DFT results

- monoclinic GeHf8Si7 (Pm, no. 6): r²SCAN shear modulus 99 GPa, Young's modulus 245 GPa
- orthorhombic OReSc3 (Cmcm, no. 63): r²SCAN density 6.91 g/cm³, energy above competing phases 94 meV/atom, cohesive energy 5.80 eV/atom, states at Fermi level 0.43 per eV per atom
- trigonal Cl6GeKY (P-31c, no. 163): r2SCAN+rVV10 electron mass (in the ab plane) 4.8 m_e, electron mass (along c) 17 m_e
- tetragonal CeO8Pa2Pb (I-4m2, no. 119): r²SCAN calculated least direct gap 0.55 eV, calculated band gap with spin-orbit coupling 0.33 eV
- V2RhIr (Cmmm): r²SCAN states at the Fermi level per eV per atom of its element (V 3d) 1.19, states at the Fermi level per eV per atom of its element (Rh 4d) 0.36, states at the Fermi level per eV per atom of its element (Ir 5d) 0.34
- monoclinic LaPSe4 (P2_1/m, no. 11), La 3d core level, reference: fcc lanthanum, in space group 225: r²SCAN initial state part of the shift -0.79 eV
- monoclinic AgAuBaF6 (C2, no. 5): r²SCAN calculated band gap 0.70 eV
- orthorhombic Ba2BeS5Zr (Cmc2_1, no. 36): r2SCAN+rVV10 mean electron mass 0.59 m_e
- monoclinic Mg22O27Ti6 (P2/m, no. 10): r²SCAN net moment 0.00 μB/atom
- tetragonal BiCaGa2 (P4/mmm, no. 123): r²SCAN permittivity at 633 nm (ε1) -20, permittivity at 633 nm (ε2) 23
- orthorhombic Cu2K2Te5 (Cmcm, no. 63): r2SCAN+rVV10 plasma frequency 0.45 eV, rms Fermi velocity 2.03 ×10⁵ m/s, resistivity times mean free path 572 ×10⁻¹⁶ Ω m², lowest plasma frequency 0.38 eV, highest plasma frequency 0.52 eV, resistivity times mean free path along best axis 412 ×10⁻¹⁶ Ω m²
- amorphous In86Zn14 oxide: r2SCAN+rVV10 (remark: a learned potential made the glass; this method failed its lab check; its conductivities tend to be low) Allen-Feldman thermal conductivity (100 K) 0.461 W/(m K), Allen-Feldman thermal conductivity (150 K) 0.600 W/(m K), Allen-Feldman thermal conductivity (200 K) 0.696 W/(m K), Allen-Feldman thermal conductivity (250 K) 0.759 W/(m K), Allen-Feldman thermal conductivity (400 K) 0.854 W/(m K), Allen-Feldman thermal conductivity (500 K) 0.881 W/(m K)
- tetragonal AlHO3Sr2 (I4mm, no. 107): r²SCAN field gradient Vzz (Al) 1.46 ×10²¹ V/m², field gradient's asymmetry (Al) 0.00, quadrupole coupling size (Al) 5.18 MHz, highest NQR line (Al) 1.55 MHz, field gradient Vzz (H) 0.066 ×10²¹ V/m², field gradient's asymmetry (H) 0.00
- monoclinic Ce2MnSe4 (P2_1, no. 4): r²SCAN energy of formation -1.80 eV/atom
- monoclinic Br2Cl4Cs2Zr (C2/m, no. 12): vdW-DF2 (remark: without LO-TO splitting) top optical phonon 282 cm-1
- SnSe2 (I-42d): r2SCAN+D3(BJ) median energy of the optical transitions 4.878 eV
- cubic MgS(100)/Ruddlesden-Popper Ca3Ti2O7(100) junction: r2SCAN+rVV10 work of separation 1.69 J/m², shortest distance across 2.12 Å, interface dipole 2.44 eV
- triclinic PSSe3Y (P-1, no. 2): r2SCAN and r2SCAN+rVV10 highest polar longitudinal frequency 596 cm-1
- PuSbO5 (C2/c): r2SCAN+U electrons per atom (filled shells, Sb 5p) 1.0, band centre from the valence band top (filled shells, Sb 5p) -4.82 eV, electrons per atom (filled shells, O 2p) 4.8, band centre from the valence band top (filled shells, O 2p) -2.49 eV
- skutterudite As12LaOs4, at p = 3 GPa: r²SCAN lattice constant a 8.522 Å, density 9.652 g/cm³, mean distance to the nearest neighbour 2.494 Å, shortest distance from La to its first shell of neighbours 3.238 Å, longest distance from La to its first shell of neighbours 3.238 Å, change in volume -1.946 %; vs observed: As12LaOs4 (Im-3) at ambient pressure: a = 8.544 Å
- zinc-blende GeSi, boron dopant on a germanium site complexed with a fluorine interstitial defect, ordered arrangement of the alloy atoms: HSE (remark: B_Ge–F_i(0) can rearrange into a lower defect; B_Ge–F_i can rearrange into a lower defect; F_i can rearrange into a lower defect) binding energy (positive if they attract) (Fermi level at mid-gap) 0.31 eV, binding energy (positive if they attract) (between neutral defects) 1.40 eV
- orthorhombic H2SSi (Pmmn, no. 59): r2SCAN+rVV10 energy above hull 17 meV/atom, cohesive energy 3.42 eV/atom, density 1.62 g/cm³
- triclinic C7H5Cl2NO (P-1, no. 2): r2SCAN+rVV10 electrons per atom (filled shells, C 2p) 2.7, band centre from the valence band top (filled shells, C 2p) -5.02 eV, electrons per atom (filled shells, H 1s) 0.6, band centre from the valence band top (filled shells, H 1s) -6.14 eV, electrons per atom (filled shells, O 2p) 4.5, band centre from the valence band top (filled shells, O 2p) -4.51 eV
- NaInGeS4 (Cmcm): r2SCAN+rVV10 electrons per atom (filled shells, S 3p) 4.7, band centre from the valence band top (filled shells, S 3p) -2.21 eV
- cubic AgBr6Fr2Sc (Fm-3m, no. 225): HSE calculated band gap 4.12 eV
- Mg4CdSe5 (P3m1): r2SCAN+rVV10 calculated non-polar reference's band gap 1.42 eV
- hexagonal AlNSc2 (P6_3/mmc, no. 194): r²SCAN states at the Fermi level per eV per atom of its element (Sc 3d) 0.83, states at the Fermi level per eV per atom of its element (Al 3p) 0.31, states at the Fermi level per eV per atom of its element (N 2p) 0.025
- tetragonal Al2MnNi (P4/mmm, no. 123): HSE net moment 0.96 μB/atom; vs observed: Ni0.5Mn0.5Al (alloy, Pm-3m): saturation moment per atom = 0.385 μB (4 K, vibrating sample magnetometry)
- cubic Gd2O3(110)/spinel MgSc2S4(110): r2SCAN+rVV10 with HSE06 band edges (remark: 4f levels left out) valence offset (film less substrate) -0.59 eV, conduction offset (film less substrate) 2.19 eV
- triclinic Nb2O11Sr6 (P1, no. 1): r²SCAN elastic constant (C11) 149 GPa, elastic constant (C12) 68.2 GPa, elastic constant (C13) 61.3 GPa, elastic constant (C22) 160 GPa, elastic constant (C23) 63.4 GPa, elastic constant (C33) 203 GPa
- tetragonal Br2Cs2F4W (I4/mmm, no. 139): r2SCAN+U+rVV10 volume 24.7 Å³/atom
- YOF (Pnma), holes: HSE06 with spin–orbit coupling Seebeck coefficient at 300 K (doping 1e+18 per cm³) 672 μV/K, Seebeck coefficient at 300 K (doping 1e+19 per cm³) 474 μV/K, Seebeck coefficient at 300 K (doping 1e+20 per cm³) 281 μV/K, Seebeck coefficient at 300 K (doping 1e+21 per cm³) 134 μV/K